Cs3Ca2USe6 (C2/m)
functional: r2SCAN+rVV10
mean Bader basin volume (Cs): 37.4 Å³
mean Bader basin volume (Ca): 14.3 Å³
mean Bader basin volume (U): 19.8 Å³
mean Bader basin volume (Se): 38.5 Å³

GaAl3P4 (P-43m)
functional: r2SCAN
electronic permittivity: 7.83
ionic permittivity: 2.16
refractive index: 2.80
birefringence: 0.000
reflectance below the gap: 0.224
electronic polarisability: 27.2 Å³ per formula unit

ThFeAsN (P4/nmm), 600 K
functional: r2SCAN
frequency below which heat is carried (50%): 64 cm-1
frequency below which heat is carried (90%): 414 cm-1

La2Pd3AgSn4 (P-4m2)
functional: r2SCAN
states at the Fermi level: 0.44 per eV per atom

Hf3Ir5B2 (P4/mbm)
functional: r2SCAN
states at the Fermi level: 0.23 per eV per atom

P6/mmm TaB2(10-11) on Fm-3m PbS(100)
functional: r2SCAN+rVV10
shortest distance across: 1.91 Å
interface dipole: 0.857 eV

junction between CdS0.25Se0.5625Te0.1875 and MgSe0.875Te0.125 (substrate: GaSb(001))
functional: HSE06 with spin–orbit coupling
electron barrier from the first layer into the second: 1.140 eV
hole barrier from the first layer into the second: 0.585 eV
computed first layer's gap: 1.278 eV
computed second layer's gap: 3.004 eV

Ba5Bi2O2 (C2/m)
functional: HSE06 with spin–orbit coupling
undoped conductivity over relaxation time (600 K): 0.00014 ×10¹⁸ per Ω m s
undoped conductivity over relaxation time (900 K): 0.0095 ×10¹⁸ per Ω m s

GaAlB2As4 (Amm2)
functional: rSCAN
hole mass (harmonic mean over directions): 0.199 m_e

TlPbPO4 (P21/m)
functional: r2SCAN+rVV10 shifted to the HSE06 gap
refractive index at long wavelengths: 1.93
electronic permittivity: 3.72
refractive index at 589 nm: 1.98
birefringence at long wavelengths: 0.027
birefringence at 589 nm: 0.032
Abbe number: 27

NpO2F2 (R-3m)
functional: r2SCAN+rVV10
nearest neighbours (Np–O): 1.73 Å
nearest neighbours (Np–F): 2.41 Å

1:2 ordered perovskite Ba3MgTa2O9, 300 K
functional: r2SCAN
frequency below which heat is carried in 100 nm grains (50%): 92 cm-1
frequency below which heat is carried in 100 nm grains (90%): 337 cm-1

amorphous Al35Hf24Si24Zr17 oxynitride with 9% N
functional: r2SCAN+rVV10
remark: a learned potential made the glass
mean Born charge (Al): 2.90 e
mean Born charge (Hf): 4.73 e
mean Born charge (N): -2.52 e
mean Born charge (O): -2.13 e
mean Born charge (Si): 3.38 e
mean Born charge (Zr): 4.76 e

Ag2CuPS4 (I-4)
functional: HSE06
computed least direct gap: 2.48 eV
computed band gap with spin-orbit coupling: 2.31 eV

SrSn(PO4)2 (P-3)
functional: r2SCAN
energy above hull: 27 meV/atom
cohesive energy: 5.43 eV/atom
density: 4.29 g/cm³
formation energy with spin-orbit coupling: -2.550 eV/atom
measured: SrSn(PO4)2 (C2/c): density = 4.146 g/cm³ (single crystal, 298 K, X-ray density, single-crystal X-ray diffraction)

C16H8Br4I3S12 (P-1)
functional: r2SCAN+rVV10
permittivity at 633 nm (ε1): 5.9
permittivity at 633 nm (ε2): 0.28

half-Heusler MnPdSb (F-43m)
functional: r2SCAN
remark: metallic, and in good metals electrons carry most of the heat
bulk over shear modulus: 3.50
longitudinal sound speed: 4.24 km/s
transverse sound speed: 1.93 km/s
mean sound speed: 2.17 km/s
Debye temperature: 239 K
minimum lattice thermal conductivity: 0.61 W/(m K)

NiV2O6 (C2/c)
functional: r2SCAN+U
shear modulus: 36.0 GPa
Young's modulus: 92.5 GPa
Poisson ratio: 0.28
density: 3.61 g/cm³
hydrostatic bulk modulus: 70.3 GPa
universal anisotropy index: 0.32

CoPt3 (Pm-3m)
functional: r2SCAN
density of states within about 0.2 eV of the Fermi level: 0.747 states/eV per atom
mean Fermi velocity: 4.143 10⁵ m/s
spin polarisation near the Fermi level: -14.81 %
shear modulus (Hill average): 97.97 GPa
Young's modulus (Hill average): 259.2 GPa
elastic constant C11: 341.1 GPa
measured: C11 = 297 GPa (L12 ordered (Cu3Au type), single crystal, 300 K, inelastic neutron scattering)

cubic RbBr(100) grown on orthorhombic Na3AgO2(001)
functional: r2SCAN+rVV10
work of separation: 0.382 J/m²
shortest distance across: 2.72 Å
interface dipole: 0.716 eV

Ag2GaAlTe4 (I-4), point defect Ga_Ag, 2a position with (x, y, z) = (0, 0, 0)
functional: r2SCAN+rVV10 with HSE06 band edges
remark: further charges may be stable
transition level above valence band (+2/0): 0.66 eV
transition level below conduction band (+2/0): 0.98 eV

In3GaN2SbAs (Cm)
functional: PBEsol
volume: 20.8 Å³ per atom

BaMg4In2 (P42/mnm)
functional: r2SCAN
width of hyperbolic range: 0.00 eV
mean interband ε2 from 800 to 2500 nm: 50

MgGaAlSnN4 (P-421c), (110) face
functional: r2SCAN
remark: may be polar
surface energy: 1.96 J/m²